Simulation summary

r2SCAN shifted to the HSE06 gap+SOC gives Bi3AsO7 in C2221 a lowest photon energy with direct absorption coefficient α_dir ≥ 1 μm⁻¹ of 2.92 eV, a calculated offset of the absorption onset above the band gap of 0.27 eV, a lowest photon energy with direct absorption coefficient α_dir ≥ 10 μm⁻¹ of 3.43 eV, an absorption coefficient at 589 nm from direct transitions of 0.00 per μm and an ideal solar cell efficiency η (thickness L = 0.5 μm, direct absorption) of 5.2 %.
r2SCAN with hybrid band edges predicts that an amorphous Mg2Ta2O7 gate dielectric on GaN (remark: a learned potential made the glass; this method failed a lab check: barrier for electrons) has an electron tunneling barrier of 1.665 eV.
r2SCAN gives W7Si3 amorphous alloy (remark: a learned potential made the glass) an electrical resistivity at 300 K from the Kubo-Greenwood formula of 173 μΩ-cm.
r2SCAN predicts that ZrSnO4 in #65 has a density ρ of 6.05 g/cm³, a decomposition energy (negative if stable) of 41 meV/atom and an atomisation energy per atom of 6.12 eV/atom.
r2SCAN gives Ag14AuAl in Amm2 a mean Bader atomic volume of silver of 17.3 Å³, a mean Bader atomic volume of gold of 20.9 Å³ and a mean Bader atomic volume of aluminum of 11.8 Å³.
r2SCAN gives the (001) surface plane of K(H2SO4)(HSO4) in #14 (H-terminated, with O (out of KO2), half a layer of S2O2, 2 O, H, O, H, O, O, S, KO (out of KO2) and H beneath, from the bulk band edges) a surface electron affinity χ of 0.8 eV.
PET-OMat-S (machine-learned potential) predicts that body-centered cubic zirconium has a cell volume per atom of 23 Å3/atom. When it is measured, the volume is 23.72 Å³/atom (diffraction).
r2SCAN+rVV10 predicts that Au2SbTe2 in #164 has an avg. Im ε_inter for λ from 800 to 2500 nm of 47.